DFT results

| crystal | space group | method | result | measured |
|---|---|---|---|---|
| tetragonal ZrAgSn₂ | P4/nmm | PBEsol with spin–orbit coupling | λ 0.39; proportion of the total e-ph coupling strength λ carried by the three lowest-lying branches 16 %; critical temperature for superconductivity 0.20 K; anisotropic T_c 0.25 K; T_c^McMillan 0.23 K; T_c^AD 0.24 K | - |
| cubic BaPtSn | P2₁3 | PBEsol with spin–orbit coupling | λ 0.19; proportion of the total e-ph coupling strength λ carried by the three lowest-lying branches 17 %; critical temperature for superconductivity 0.00 K; anisotropic T_c 0.00 K; phonon-enhanced Sommerfeld coefficient 1.8 mJ/(K² mol of formula units); sum of the spin-up and spin-down DOS at the Fermi energy 0.21 per eV per atom | - |
| tetragonal ScIr₂In | P4/mmm | r2SCAN meta-GGA | λ 0.10; proportion of the total e-ph coupling strength λ carried by the three lowest-lying branches 54 %; critical temperature for superconductivity 0.00 K; anisotropic T_c 0.00 K; phonon-enhanced Sommerfeld coefficient 2.0 mJ/(K² mol of formula units); sum of the spin-up and spin-down DOS at the Fermi energy 0.19 per eV per atom | - |
| trigonal LaMg₂Sb₂ | P-3m1 | PBEsol with spin–orbit coupling | λ 0.34; proportion of the total e-ph coupling strength λ carried by the three lowest-lying branches 47 %; critical temperature for superconductivity 0.00 K; anisotropic T_c 0.00 K; phonon-enhanced Sommerfeld coefficient 6.7 mJ/(K² mol of formula units); sum of the spin-up and spin-down DOS at the Fermi energy 0.43 per eV per atom | - |
| C15 EuPt₂ | - | DFT (PBEsol) | electron-phonon coupling strength in the minority spin channel 0.67; λ_tr (minority spin) 0.69 | - |
| cubic Ca₃Ir₄Si₄ | I-43m | PBEsol with spin–orbit coupling | λ 0.58; proportion of the total e-ph coupling strength λ carried by the three lowest-lying branches 17 %; critical temperature for superconductivity 2.5 K; anisotropic T_c 2.5 K; T_c^McMillan 3.0 K; T_c^AD 3.0 K | - |
| tetragonal BaIr₂P₂ | I4/mmm | r2SCAN meta-GGA | λ 0.59; proportion of the total e-ph coupling strength λ carried by the three lowest-lying branches 32 %; critical temperature for superconductivity 2.2 K; anisotropic T_c 2.5 K; T_c^McMillan 2.7 K; T_c^AD 2.7 K | superconducting temperature 2.1 K (by resistivity and magnetisation, on a polycrystal) |
| hexagonal ZrPtAl | P-62c | r2SCAN meta-GGA | λ 0.83; proportion of the total e-ph coupling strength λ carried by the three lowest-lying branches 20 %; critical temperature for superconductivity 6.0 K; anisotropic T_c 7.0 K; T_c^McMillan 6.5 K; T_c^AD 6.8 K | - |
| tetragonal BaPd₂P₂ | P4/mmm | r2SCAN meta-GGA | λ 0.33; proportion of the total e-ph coupling strength λ carried by the three lowest-lying branches 27 %; critical temperature for superconductivity 0.00 K; anisotropic T_c 0.00 K; phonon-enhanced Sommerfeld coefficient 3.1 mJ/(K² mol of formula units); sum of the spin-up and spin-down DOS at the Fermi energy 0.20 per eV per atom | - |
| C11b Hf₂Cu | - | PBEsol with spin–orbit coupling | λ 0.29; proportion of the total e-ph coupling strength λ carried by the three lowest-lying branches 55 %; critical temperature for superconductivity 0.00 K; anisotropic T_c 0.00 K; phonon-enhanced Sommerfeld coefficient 4.2 mJ/(K² mol of formula units); sum of the spin-up and spin-down DOS at the Fermi energy 0.46 per eV per atom | - |
| HfZr5 | P6/mmm | r2SCAN meta-GGA | λ 0.46; proportion of the total e-ph coupling strength λ carried by the three lowest-lying branches 20 %; critical temperature for superconductivity 0.71 K; anisotropic T_c 0.69 K; T_c^McMillan 0.80 K; T_c^AD 0.81 K | - |
| PtSi | I4/mcm | r2SCAN meta-GGA | λ 0.19; proportion of the total e-ph coupling strength λ carried by the three lowest-lying branches 38 %; critical temperature for superconductivity 0.00 K; anisotropic T_c 0.00 K; phonon-enhanced Sommerfeld coefficient 0.85 mJ/(K² mol of formula units); sum of the spin-up and spin-down DOS at the Fermi energy 0.15 per eV per atom | PtSi (B31, Pnma): superconducting temperature 0.88 K |
| filled skutterudite YRu₄P₁₂ | - | r2SCAN meta-GGA | λ 0.64; proportion of the total e-ph coupling strength λ carried by the three lowest-lying branches 12 %; critical temperature for superconductivity 5.0 K; anisotropic T_c 5.8 K; T_c^McMillan 5.6 K; T_c^AD 5.8 K | superconducting temperature 8.5 K (filled skutterudite) |